Computed values

* Ni2SbTe2 in P63/mmc: r2SCAN+rVV10 ρλ product along the least favorable axis 37.7 ×10⁻¹⁶ Ω m²
* film of a-Si0.9B0.1O1.95 on 4H-SiC: r2SCAN meta-GGA (remark: a learned potential made the glass) insulator density 2.232 g/cm³, optical dielectric constant of the insulator 2.149
* BaCrO4 in Cmcm: GGA-PBEsol shear modulus (VRH average) 15.38 GPa, Young's modulus (Voigt–Reuss–Hill average) 41.36 GPa, isotropic Poisson ratio (VRH) 0.345, polycrystalline P-wave velocity 4.028 km/s, transverse acoustic velocity vT in polycrystalline form 1.959 km/s
* Y4CuZn in P4/mmm: r2SCAN meta-GGA shear modulus G 32.4 GPa, Young's modulus 81.2 GPa, Poisson's ratio 0.25, density ρ 5.23 g/cm³, bulk modulus B 54.6 GPa, universal anisotropy factor AU 0.25
* SrBiS2F in P4/nmm: r2SCAN+rVV10 effective mass of electrons 0.20 m₀
* LiNbCoAl in F-43m: PET-OMat-S+D3(BJ) (machine-learned potential) bulk modulus B 153 GPa
* Rb3Mn2Cl7 in I4/mmm: r2SCAN+U+rVV10 vibrational free energy F_vib at T = 50 K 22 meV per atom, vibrational free energy F_vib at T = 100 K 15 meV per atom, vibrational free energy F_vib at T = 200 K -11 meV per atom, vibrational free energy F_vib at T = 298 K -49 meV per atom, vibrational free energy F_vib at T = 600 K -210 meV per atom, vibrational free energy F_vib at T = 1000 K -483 meV per atom
* Hf2CO2 in P2_1/m: r2SCAN+rVV10 formation enthalpy -2.68 eV atom⁻¹
* Bi2Te2S in P2_1/m, n-type carriers: HSE06+SOC thermoelectric power at 600 K and a carrier density of 1e+18 cm⁻³ -199 μV K⁻¹, thermoelectric power at 600 K and a carrier density of 1e+19 cm⁻³ -224 μV K⁻¹, thermoelectric power at 600 K and a carrier density of 1e+20 cm⁻³ -178 μV K⁻¹, thermoelectric power at 600 K and a carrier density of 1e+21 cm⁻³ -49 μV K⁻¹
* La2CoNi3P4 in P-4m2: r2SCAN meta-GGA mean atoms-in-molecules (AIM) charge on La 1.56 e, mean atoms-in-molecules (AIM) charge on Co 0.14 e, mean atoms-in-molecules (AIM) charge on Ni -0.06 e, mean atoms-in-molecules (AIM) charge on P -0.77 e
* isoferroplatinum (FePt3): DFT-LDA formation enthalpy -0.13 eV atom⁻¹ [observed: formation enthalpy = -82.6 kJ/mol]
* Si, complex of a substitutional zinc atom and carbon in an interstitial position: r2SCAN meta-GGA (remark: Zn_Si–C_i(0) can rearrange into a lower defect; Zn_Si–C_i(0) has rearranged away from the named sites; the host may rearrange around Zn_Si–C_i(0); Zn_Si–C_i can rearrange into a lower defect) (0/-1) thermodynamic transition level above the valence band edge 1.21 eV
* quartz (SiO2) in P3_221, complex of an arsenic-on-silicon substitution and a carbon-on-oxygen substitution: HSE06 hybrid DFT (remark: As_Si–C_O(-3) has rearranged away from the named sites; the host may rearrange around As_Si–C_O(-3); As_Si–C_O(-3) may not be converged; As_Si–C_O can rearrange into a lower defect; shallow levels aren't counted) lowest stable charge state q_min -3 e
* NiGeSe3 in C2/m, at 300 K: r2SCAN+rVV10 upper cut-off frequency enclosing 50% of the integrated spectral thermal conductivity κ(ω) 61 cm-1, upper cut-off frequency enclosing 90% of the integrated spectral thermal conductivity κ(ω) 118 cm-1
* GdAsO4 in I4_1/amd: PBEsol+U largest local magnetic moment (spin contribution) 6.849 Bohr magnetons
* YCo2RhB2 in Cmmm: r2SCAN meta-GGA magnetization M 0.00 μ_B/atom
* Ce2MnN3 in Immm: r2SCAN meta-GGA nitrogen 2p occupation number per atom 4.0, mean energy of the filled nitrogen 2p states measured from the Fermi level -3.49 eV
* ZnInON in Pmc2_1: r2SCAN meta-GGA E_nonpolar − E_polar 88.3 meV per atom
* Sr3Au8Bi in R3m: r2SCAN meta-GGA ρλ product along the least favorable axis 70.2 ×10⁻¹⁶ Ω m²
* FrNbS3 in Pnma: r2SCAN+rVV10 formation enthalpy -1.31 eV atom⁻¹
* Mg3Pt3Ge4 (211) in Im-3m: r2SCAN meta-GGA E_surf 1.05 J m-2
* BaPdF4 in I4/mcm: r2SCAN meta-GGA averaged Ba self-IFC 109 N/m, averaged Pd self-IFC 370 N/m, averaged F self-IFC 106 N/m
* δ-Pd2Al3 in P-3m1: r2SCAN meta-GGA averaged Pd self-IFC 148 N/m, averaged Al self-IFC 114 N/m
* CuCr(PO4)2 in P2_1/m: r2SCAN+U formation energy relative to the convex hull 53 meV per atom, density ρ 3.99 g/cm³
* Zr3NbC4 in R-3m: r2SCAN with the coupling to phonons γ (r2SCAN, with SOC correction if any) 7.68 mJ/(mol K²)
* C26H38N6Ni in C2/m: HSE06 hybrid DFT calculated min. direct gap 5.16 eV, calculated E_gap with SO coupling 5.15 eV
* BaB2C2 in I4/mcm: r2SCAN meta-GGA shear modulus G 85.9 GPa, Young's modulus 210 GPa, Poisson's ratio 0.22, density ρ 4.57 g/cm³, bulk modulus B 115 GPa, universal anisotropy factor AU 1.6
* NbSi2 in Cmcm, +1.2% biaxial strain in the (001) plane: GGA-PBEsol minimum optical phonon frequency ω_min at the Γ point (imaginary modes negative) 99.59 cm-1
* SrCuInS3 in P2_1/m, n-type carriers: HSE06+SOC peak relaxation-time-normalized power factor at room temperature with S at least 100 μV K⁻¹ in absolute value 2.1 ×10¹⁰ W/(m K² s), peak relaxation-time-normalized power factor at 600 K with S at least 100 μV K⁻¹ in absolute value 9.7 ×10¹⁰ W/(m K² s)
* γ2-Mn5Al8 in R3m, In substituting for Al (next to 8 Al and 3 Mn), 1 in 16: r2SCAN meta-GGA energy of substitution 0.85 eV
* TaSiOx glass (Ta:Si = 88:12): r2SCAN+rVV10 (remark: a learned potential made the glass) density ρ 6.818 g/cm³, Young's modulus 85.378 GPa, average cation coordination number 5.322, avg. bond length 1.918 Å, formation energy per atom -3.011 eV atom⁻¹
* CsCuUTe3 in Cmcm: r2SCAN+rVV10 maximum integrated spin magnetization within an atomic sphere 2.17 Bohr magnetons